DFT results

1. Sn$_4$GaZnRh$_6$ (No. 191), on the lattice of Co6ZnGaSn4: PBEsol DOS near E$_F$ (about ±0.4 eV) 0.571 states/eV per atom
2. rock-salt CsH (Fm-3m): r2SCAN+rVV10 average electron effective mass 0.47 m_e
3. In$_5$AuLa$_6$ (No. 71): r2SCAN bandgap calculated with spin–orbit coupling (SOC) 0.00 eV
4. C$_{10}$H$_{11}$N$_3$O (No. 9): r2SCAN+rVV10 conduction-band effective mass at 8° from the c axis 2.6 m_e, electron effective mass along the b axis 14 m_e, electron effective mass m* along a direction tilted 8° from the reciprocal axis a* 33 m_e
5. CuRbC$_2$ (No. 131), electron transport: HSE06 with spin–orbit coupling Seebeck coefficient at 900 K and a carrier concentration of 1e+18 cm⁻³ -630 μV K⁻¹, Seebeck coefficient at 900 K and a carrier concentration of 1e+19 cm⁻³ -435 μV K⁻¹, Seebeck coefficient at 900 K and a carrier concentration of 1e+20 cm⁻³ -258 μV K⁻¹, Seebeck coefficient at 900 K and a carrier concentration of 1e+21 cm⁻³ -112 μV K⁻¹
6. MnHf(210) surface (No. 221): r2SCAN (remark: perhaps lowered by a distortion) surface energy σ 1.71 J/m²
7. Sn$_2$PtY$_6$ (No. 189): r2SCAN magnetic moment at the Pt site 0.06 μB, magnetic moment at the Sn site -0.07 μB
8. Ti$_2$La$_2$SiO$_9$ (No. 12): GW (G0W0 from r2SCAN) calculated direct gap E$_g$^dir 4.77 eV, quasiparticle renormalization factor Z at the VBM 0.75, quasi-particle pole strength at the conduction band bottom 0.75, bandgap calculated with spin–orbit coupling (SOC) 4.77 eV, calculated lowest direct energy gap with spin–orbit effects 4.77 eV
9. Fm-3m PtIn$_2$(111)/F-43m LiZnP(110) interface: r2SCAN+rVV10 shortest nearest-neighbor distance across the interface 2.56 angstrom, interface dipole 0.42 eV
10. P6$_3$mc AlN(11-20)/I-42d CuInSe$_2$(101) heterostructure: r2SCAN+rVV10 with HSE06 band edges valence band step from CuInSe$_2$ to AlN -1.39 eV, conduction band step from CuInSe$_2$ to AlN 3.51 eV
11. FrMnBr2Cl (Cmcm): HSE06 (remark: not the ground state) average distance from Br to its 2 nearest neighbors 2.717 angstrom
12. SnHgCu$_2$Te$_2$Se$_2$ (No. 42): r2SCAN+rVV10 tin 5p occupation number per atom 2.1, tellurium 5s occupation number per atom 1.8, normalized first moment of the occupied Te 5s projected density of states about E$_F$ -11.78 eV, tellurium 5p occupation number per atom 4.6, normalized first moment of the occupied Te 5p projected density of states about E$_F$ -3.19 eV, selenium 4p occupation number per atom 4.7
13. Ni$_3$Ba$_6$O$_{10}$ (No. 44): r2SCAN formation energy -2.24 eV/atom
14. Ag(BF4)2 (C2/m): r2SCAN+rVV10 distance to the convex hull 11 meV per atom, cohesive energy of the solid 4.66 eV/atom, volumetric mass density 3.81 g/cm3
15. InIr$_2$Y$_3$ (No. 123): r2SCAN reflectance at 450 nm 41 %, reflectance at 550 nm 47 %, reflectance at 633 nm 53 %, reflectance at 650 nm 53 %
16. sinnerite (Cu$_6$As$_4$S$_9$), vacant sulfur site, site 1a at 0.25 0.49 1.01, in the growth that favours it most: r2SCAN with HSE06 band edges (remark: further charges may be stable) defect formation enthalpy with the Fermi energy at midgap 1.13 eV
17. Y2PtGe (P21/m): r2SCAN D(E$_F$) 0.18 per eV per atom
18. AgKO$_2$ (No. 47), -1% biaxial strain in the (001) plane: HSE12 calculated smallest direct gap 3.399 eV
19. Sn$_2$AuPd$_5$ (No. 65): r2SCAN volumetric mass density 12.23 g/cm3, formation energy with respect to competing phases 16 meV per atom, cohesive energy of the solid 4.24 eV/atom, density of states at the Fermi energy 0.39 per eV per atom
20. Bi$_2$Sb$_4$O$_8$Te (No. 2): r2SCAN formation energy -1.18 eV/atom
21. indium gallium zinc oxide (No. 10), defect pair of a gallium antisite on the zinc site and a tin atom occupying a gallium lattice site, an ordered alloy: r2SCAN binding energy for Ga$_\text{Zn}^{+1}$ + Sn$_\text{Ga}^{+1}$ ⇌ (Ga$_\text{Zn}$-Sn$_\text{Ga}$)$^{+2}$ (positive means attraction) -0.36 eV
22. LiCmTe$_2$ (No. 166): r2SCAN+rVV10 energy offset ΔE to the next same-spin valence band 0.00 eV
23. PrBS$_3$ (No. 33): r2SCAN (remark: 4f levels left out) calculated E$_g$ 2.77 eV
24. rubidium graphite (No. 70), electron transport: r2SCAN with spin–orbit coupling (remark: The undoped crystal's own electrons and holes change the coefficient by 10 μV/K or more up to 10²⁰ per cm³ at 300 K, up to 10²⁰ at 600 K and up to 10²¹ at 900 K, and the second set's often at heavier doping and lower temperature too. Those values hang on the overlap, and on giving electrons and holes the same relaxation time. r2SCAN can close a real gap. HSE06 gives these bands no gap) largest ratio of power factor to scattering time at 600 K 5.9 ×10¹⁰ W/(m K² s), largest ratio of power factor to scattering time at 900 K 13 ×10¹⁰ W/(m K² s)
25. Al$_2$GaC (No. 194): r2SCAN formation energy -0.05 eV/atom
26. MgNi2Ga, (110) film, about 8 Å thick, with Al for the outermost Ga: LDA calculated E$_g$ 0.00 eV
27. Cu2O(SO4) (C2/c): r2SCAN+U magnetic moment 0.00 μB/atom; vs observed: CuS0.5O2.5 (alloy, C2/m): saturation moment per atom 0.0575 μB (along b, 1.5 K, neutron diffraction)
28. Bi$_4$ZnLa$_2$ (No. 115): r2SCAN+rVV10 maximum ρλ over the transport axes 64.8 ×10⁻¹⁶ Ω m²
29. hexagonal cadmium(II) telluride, tantalum atom occupying a cadmium lattice site, 1 in 18: PBEsol (remark: doubtful: the moment doesn't fit the electron count, so bands are partly filled on this k-mesh) total spin moment per cell 2.75 μB, largest local spin magnetic moment μ$_{spin}$ 1.409 μB
30. 12H-V$_2$Ru$_2$Ba$_6$Na$_2$O$_{17}$: HSE06 calculated E$_g$ 2.90 eV
31. Al$_3$CuAg$_2$W$_2$ (No. 99): LDA (remark: doubtful: the average over energy may be far from the value at the Fermi level itself, and can even change the other way) DOS near E$_F$ (about ±0.4 eV) 0.609 states/eV per atom
32. rhombohedral Ca3SiO5 (R3m), -2.4% biaxial strain in the (10-10) plane: PET-OMAD-S+D3(BJ) (machine-learned potential) strain-induced change in total energy 9.211 meV per atom, mean in-plane stress σ$_∥$ (positive = tensile) -4.858 GPa